Computed values

r2SCAN, for the best-conducting or the mean polarisation run on YPdZn (Pnma) finished: lowest plasmon resonance energy (max-conductivity or avg. polarization) = 12.60 eV
PBE run on LaMg2Cd (Fm-3m) finished: formation energy from the elements = -0.19 eV atom⁻¹
PBEsol run on NbAs (P-6m2) finished: theoretical band gap E_g = 0.00 eV; vs expt.: NbAs (I41md): band gap 0 eV (metallic, no gap)
PBE run on Sc2ZnSi2 (P4/mbm) finished: formation energy from the elements = -0.68 eV atom⁻¹
r2SCAN run on Li3ScBr6 (C2) finished: theoretical band gap E_g = 3.39 eV
r2SCAN run on CaMgSi (P63/mmc) finished: V/N = 22.9 Å³/atom; vs expt.: CaMgSi (Pnma): volume 22.68 Å³/atom (100 K, diffraction)
HSEsol run on AgCd2GaS4 (Pmn21) finished: theoretical band gap E_g = 2.16 eV; vs expt.: optical gap 2.15 eV (orthorhombic, 300 K)
PBEsol run on ScGaPAs (R3m) finished: compression modulus = 66 GPa